DFT results

| Compound | Space group | System | Theory | Remark | Result | experimental value |
|---|---|---|---|---|---|---|
| BaSrSiO4 | P212121 | at 300 K | DFT-r2SCAN | - | intragrain lattice thermal conductivity along a for a grain size of 100 nm 1.3 W/m·K; lattice contribution to the thermal conductivity along b within one grain of size 100 nm 1.6 W/m·K; κ$_L$ ∥ c (within one 100 nm grain) 1.2 W/m·K | - |
| film of cubic HfO$_2$(110) (distorted by relaxation) on cubic TiN(100) | - | - | r2SCAN+rVV10 | it rests on a soft mode; an idealized interface; this method failed its lab check | inverse interface capacitance 1/C$_i$ (ions relaxed) 2.1 m²/F; interface contribution to EOT (relaxed ions) 0.7 Å | - |
| MnCrSb$_2$O$_8$ | Cmmm | - | r2SCAN+U | - | n-type DOS effective mass 5.4 mₑ; effective DOS N$_c$ (T = 300 K) 3.2e+20 per cm³; CB1–CB2 separation within the CBM spin channel 1.15 eV; m$_h$* 3.3 mₑ; valence-band density-of-states effective mass 4.5 mₑ; effective DOS N$_v$ (T = 300 K) 2.4e+20 per cm³ | - |
| tungsten tetrachloride oxide (WOCl$_4$) | I4 | - | r2SCAN+rVV10 and r2SCAN | signs depend on the cell's orientation | piezoelectric stress coefficient e$_{14}$ -0.01 C/m2; piezoelectric stress coefficient e$_{15}$ 0.03 C/m2; piezoelectric stress coefficient e$_{31}$ 0.01 C/m2; piezoelectric stress coefficient e$_{33}$ 1.53 C/m2 | - |
| SnF$_3$ | C2/c | - | DFT-HSE06 | - | calculated band gap 4.95 eV | - |
| PaIO6 | R-3 | - | DFT-r2SCAN | - | energy spacing of the two uppermost valence bands 0.00 eV | - |
| hexagonal dinickel silicide | - | - | DFT-r2SCAN | - | volume 10.7 A^3/atom | volume = 10.22 Å³/atom (diffraction) |
| MgMnTa$_2$Se$_6$ | P$\bar{1}$ | - | r2SCAN+rVV10 | - | theoretical density 6.95 g/cm3; decomposition energy (negative if stable) 54 meV per atom; cohesion energy 4.81 eV per atom; total DOS at the Fermi energy 0.30 per eV per atom | - |
| Cs6HgCl8 | R-3 | - | r2SCAN+rVV10 | - | formation energy relative to the convex hull 41 meV per atom; cohesion energy 3.08 eV per atom; theoretical density 3.90 g/cm3; formation energy per atom including spin-orbit coupling -2.020 eV per atom | - |
| a-In$_{0.39}$Zn$_{0.36}$Sn$_{0.25}$O$_{1.445}$ | - | - | r2SCAN+rVV10 | a learned potential made the glass | constant-volume specific heat (harmonic approximation, 100 K) 0.182 J g⁻¹ K⁻¹; constant-volume specific heat (harmonic approximation, 150 K) 0.261 J g⁻¹ K⁻¹; constant-volume specific heat (harmonic approximation, 200 K) 0.322 J g⁻¹ K⁻¹; constant-volume specific heat (harmonic approximation, 250 K) 0.366 J g⁻¹ K⁻¹; constant-volume specific heat (harmonic approximation, 300 K) 0.397 J g⁻¹ K⁻¹; constant-volume specific heat (harmonic approximation, 400 K) 0.436 J g⁻¹ K⁻¹ | - |
| SnGeSi2 | I-42d | - | r2SCAN, harmonic | - | min ω$_{opt}$(Γ) (r2SCAN, < 0 if imaginary) 86 1/cm; largest vibrational wavenumber at the Brillouin-zone centre (r2SCAN, LO shift omitted) 394 1/cm; lowest phonon frequency at cell-doubling wave vectors from r2SCAN (negative values denote imaginary modes) 67 1/cm; frequency of the leading phonon instability in r²SCAN (negative, 0 if no mode is unstable) 0 1/cm; maximum phonon wavenumber at the r2SCAN level 394 1/cm; mode-averaged phonon frequency ω$_{avg}$ from the r2SCAN meta-GGA 239 1/cm | - |
| La$_2$AgAl$_2$ | C2/m | - | DFT-r2SCAN | - | 5d-projected local density of states at the Fermi level per eV per lanthanum atom 0.81; 4f-projected local density of states at the Fermi level per eV per lanthanum atom 0.097; 4d-projected local density of states at the Fermi level per eV per silver atom 0.044; 3p-projected local density of states at the Fermi level per eV per aluminum atom 0.26 | - |
| NbRu2Zn | Fm-3m | - | HSEsol | - | calculated band gap 0.00 eV | - |
| laihunite (Fe$_3$Si$_2$O$_8$) | - | - | DFT-HSE06 | - | calculated band gap 1.88 eV | - |
| TlOH | P21 | - | r2SCAN+rVV10 | - | H-site V$_{zz}$ 4.43 ×10²¹ V/m²; η$_Q$(H) 0.02; absolute value of eQV_zz/h at the hydrogen nucleus 0.306 MHz; highest ν$_{NQR}$(H) 0.232 MHz | - |
| Sr2CoO4 | C2/m | - | r2SCAN+U | - | volume 13.1 A^3/atom | - |